Calculated properties

KO (P-6m2) / AM05 / average volume per atom: 18.9 Å^3/atom; vs expt.: KO (Cmce): volume = 19.10 Å³/atom (diffraction)
FeNb2Ga2 (P4/mbm) / PET-OMat-S (machine-learned potential) / average volume per atom: 15.8 Å^3/atom
niobium zinc carbide Nb₂ZnC (P6₃/mmc, No. 194), biaxially strained by +1% in the (101̄0) plane / WC / average volume per atom: 14.4 Å^3/atom
hafnium niobium aluminum carbide HfNb₂AlC₂ (P6₃/mmc, No. 194) / r2SCAN / average volume per atom: 13.9 Å^3/atom
δ-gallium (R3̄m, No. 166) / r2SCAN / average volume per atom: 18.2 Å^3/atom; vs expt.: volume = 18.44 Å³/atom (191 K, diffraction)
europium magnesium rhenium oxide Eu₂MgReO₆ (P2₁/c, No. 14) / r2SCAN / average volume per atom: 12.1 Å^3/atom
Ba3MoOSe4 (P4/mmm) / r2SCAN / average volume per atom: 25.8 Å^3/atom
Gd3Si7 (Cmmm) / MACE-MPA-0 (machine-learned potential) / average volume per atom: 19.2 Å^3/atom
cerium rhodium boride CeRh₃B₂ (P6/mmm, No. 191) / r2SCAN / average volume per atom: 13.3 Å^3/atom; vs expt.: volume = 13.30 Å³/atom (diffraction)
ScSbTe₃ (P2₁/m, No. 11) / r2SCAN+rVV10 / average volume per atom: 31.9 Å^3/atom
Rb₂Al₂Si₃O₁₀ (Fdd2, No. 43) / r2SCAN / average volume per atom: 15.4 Å^3/atom
Sb₂STe₂ (P2/m, No. 10) / r2SCAN+rVV10 / average volume per atom: 30.2 Å^3/atom
Cu11O5 (P-1) / r2SCAN / average volume per atom: 11.4 Å^3/atom
rubidium zirconium nitride RbZr₄N₅ (R3̄m, No. 166) / r2SCAN / average volume per atom: 13.7 Å^3/atom
manganese rhodium silicide MnRhSi (P6̄2m, No. 189) / r2SCAN / average volume per atom: 13.8 Å^3/atom
Y₄AgSe₂S (P2/m, No. 10) / r2SCAN / average volume per atom: 23.9 Å^3/atom